Simulation summary

Crystal & Space group & Case & Functional & Remark & Result & lab value \\
\hline
hexagonal BN & - & migration of the calcium interstitial, q=+2 & CCSD(T) embedded in RPA+ & this method missed its lab check & migration barrier (within the (0 0 1) plane) 0.42 eV & - \\
K2 Mo1 O4 & C2/m & valence-band holes & HSE06 + spin-orbit coupling & - & Seebeck coefficient at 900 K (doping 1e+18 per cm³) 798 μV/K; Seebeck coefficient at 900 K (doping 1e+19 per cm³) 600 μV/K; Seebeck coefficient at 900 K (doping 1e+20 per cm³) 402 μV/K; Seebeck coefficient at 900 K (doping 1e+21 per cm³) 211 μV/K & - \\
Mo2 Nb2 V1 & R-3m & - & r2SCAN & - & plasma frequency 5.90 eV; rms Fermi velocity 5.40 ×10⁵ m/s; resistivity times mean free path 8.22 ×10⁻¹⁶ Ω m²; lowest plasma frequency 5.87 eV; highest plasma frequency 5.92 eV; resistivity times mean free path along best axis 7.87 ×10⁻¹⁶ Ω m² & - \\
Mo1 Nb1 P4 Ta2 & Pmm2 & - & MACE-MPA-0 (machine-learned potential) & without LO-TO splitting & top optical phonon 263 cm⁻¹ & - \\
triphylite (LiFePO₄) & - & - & HSE06 & - & electronic permittivity 2.92; refractive index 1.71; birefringence 0.011; reflectance below the gap 0.068; electronic polarisability 6.76 Å³ per formula unit & refractive index = 1.696 (triphylite, at 589 nm, least principal value), size of the birefringence = 0.007 (triphylite, at 589 nm) \\
fcc Co(110)/Bi₁₂SiO₂₀(110) junction & - & - & r2SCAN+rVV10 & this method failed a lab check: work of separation & work of separation 1.53 J/m² & - \\
KSrVF6 & P-31c & - & r2SCAN + spin-orbit coupling & - & orbital moments (spins along c, V) -0.025 μB; orbital moments (spins along [1 −1 0], V) -0.040 μB & - \\
K2 S6 Sc2 Zr1 & C2/m & - & r2SCAN+rVV10 & - & bulk over shear modulus 1.58; longitudinal sound speed 5.47 km/s; transverse sound speed 3.21 km/s; mean sound speed 3.55 km/s; Debye temperature 365 K; minimum lattice thermal conductivity 0.79 W/(m K) & - \\
PbSiGe2 & Amm2 & -0.8% uniaxial strain along [100] & r2SCAN & - & lattice constant a 4.111 Å; lattice constant b 8.414 Å; lattice constant c 12.02 Å; density 6.081 g/cm³; mean distance to the nearest neighbour 2.489 Å; shortest distance from Si to its first shell of neighbours 2.401 Å & - \\
2H-WTe₂ & - & Hᵢ & r2SCAN+rVV10 with HSE06 band edges & - & zero phonon line (hole capture at charge 0) 0.90 eV; relaxation energy (hole capture at charge 0) 0.37 eV; emission peak if radiative (hole capture at charge 0) 0.53 eV; emission width at 300 K (hole capture at charge 0) 0.33 eV & - \\
B₀.₆₅₂C₀.₁₈₅N₀.₁₆₃:H glass (8 at.% H, ρ = 2.468 g/cm³) & - & - & r2SCAN+rVV10 & a learned potential made the glass; this method failed its lab check; its conductivities tend to be low & Allen-Feldman thermal conductivity at 300 K 1.71 W/(m K); thermal diffusivity at 300 K 0.708 mm²/s & - \\
Mn1 Pd5 Sb1 & P4/mmm & - & r2SCAN & - & quadrupole coupling size (Sb) 55.7 MHz; highest NQR line (Sb) 16.7 MHz & - \\
Au1 Nb1 Ta2 & P4/mmm & - & PBEsol & - & lowest optical phonon at the zone centre (negative if imaginary) 105.3 cm⁻¹ & - \\
Cu1 Nb1 Se2 & P6₃mc & - & r2SCAN & - & electrons per atom (filled shells, Cu 3d) 9.7; band centre from the Fermi level (filled shells, Cu 3d) -3.47 eV; electrons per atom (filled shells, Nb 4d) 4.3; band centre from the Fermi level (filled shells, Nb 4d) -3.52 eV; electrons per atom (filled shells, Se 4p) 4.5; band centre from the Fermi level (filled shells, Se 4p) -5.13 eV & - \\
As1 Au3 Mg4 & R-3m & - & r2SCAN & - & colour CIELAB (L*) 88; colour CIELAB (a*) 1; colour CIELAB (b*) 5; colour CIELAB (C*) 5 & - \\
Ba1 Ru1 Te1 & P-6m2 & - & PBEsol & - & energy of formation -0.38 eV per atom & - \\
C₁₃H₁₉NO₄S & P2₁ & - & r2SCAN+rVV10 & - & electrons per atom (filled shells, C 2p) 2.8; band centre from the valence band top (filled shells, C 2p) -4.91 eV; electrons per atom (filled shells, H 1s) 0.7; band centre from the valence band top (filled shells, H 1s) -5.00 eV; electrons per atom (filled shells, O 2p) 4.6; band centre from the valence band top (filled shells, O 2p) -3.86 eV & - \\
Ca5 Mo6 O30 Zn7 & P-1 & - & derived from HSE06, and from the study of self-trapping (r2SCAN, with the carrier's self-interaction removed), with any spin-orbit correction & - & calculated band gap, with any spin-orbit shift, less the depth of the self-trapped electron's level 1.80 eV & - \\
Rb2Mn3Br8 & R-3m & - & r2SCAN+U+rVV10 & - & net moment 1.15 μB per atom & - \\
N1 Zn6 & P-31m & - & PBEsol & - & volume 13.7 Å³ per atom & - \\
Br5 Cs2 S1 Ta1 & I4mm & - & r2SCAN & without LO-TO splitting & top optical phonon 474 cm⁻¹ & - \\
Fe1 Ir1 Ru1 V1 & Pmmm & - & r2SCAN & - & field gradient Vzz (V) -0.88 ×10²¹ V/m²; field gradient's asymmetry (V) 0.61; quadrupole coupling size (V) 1.10 MHz; highest NQR line (V) 0.227 MHz; field gradient Vzz (Fe) 2.22 ×10²¹ V/m²; field gradient's asymmetry (Fe) 0.54 & - \\
cubic K₂SnCl₆ & Fm-3m & - & PBEsol & - & volume 27.1 Å³ per atom & volume = 27.64 Å³/atom (diffraction) \\
Ce1 Er2 Na3 S6 & C2/m & - & r2SCAN & - & mean electron mass 0.83 electron masses & - \\
Al1 Cr4 Ni1 S8 & F-43m & - & r2SCAN + spin-orbit coupling & - & orbital moments (spins along c, Ni) 0.087 μB; orbital moments (spins along c, Cr) -0.018 μB; orbital moments (spins along a, Ni) 0.044 μB; orbital moments (spins along a, Cr) -0.016 μB & - \\
Ge1 Pt1 Si1 & Pmn2₁ & - & PBEsol & - & density of states within about 0.2 eV of the Fermi level 0.363 states/eV per atom & - \\
SrRhPdGe2 & I-4m2 & - & r2SCAN & elastically unstable & density 7.56 g/cm³ & - \\
Cs3La2DyS6 & C2/m & - & r2SCAN+rVV10 & - & hole mass (along a) 1.2 m_e; hole mass (along b) 1.2 m_e; hole mass (normal to the ab plane) 3.3 m_e & - \\
wurtzite GaN & P63mc & C on N's site next to Li on Ga's site & HSE06 & C_N–Li_Ga can rearrange into a lower defect & binding energy (positive if they attract) (Fermi level at mid-gap) -0.10 eV; binding energy (positive if they attract) (Fermi level at the conduction band's bottom) -1.70 eV; binding energy (positive if they attract) (between neutral defects) 1.32 eV & - \\
Cu1 O4 V1 & Imma & - & r2SCAN + spin-orbit coupling & The undoped crystal's own electrons and holes change the coefficient by 10 μV/K or more up to 10¹⁹ per cm³ at 600 K and up to 10²⁰ at 900 K, and the second set's often at heavier doping and lower temperature too. Those values hang on the gap, and on giving electrons and holes the same relaxation time. r2SCAN usually makes a gap too narrow. HSE06 gives these bands a gap of 1.88 eV & undoped Seebeck coefficient (300 K) 152 μV/K; undoped Seebeck coefficient (600 K) 96 μV/K; undoped Seebeck coefficient (900 K) 74 μV/K & - \\
In1 Sn1 & I4₁/amd & (110) surface plane, 5.1 Å thick film & r2SCAN & - & calculated band gap 0.00 eV & bulk In1 Sn1 (phase not stated): band gap = 0 eV (a metal, no gap) \\
Rb2WOF6 & Cm & (110) surface & r2SCAN+U+rVV10 & - & surface energy 0.15 J/m² & - \\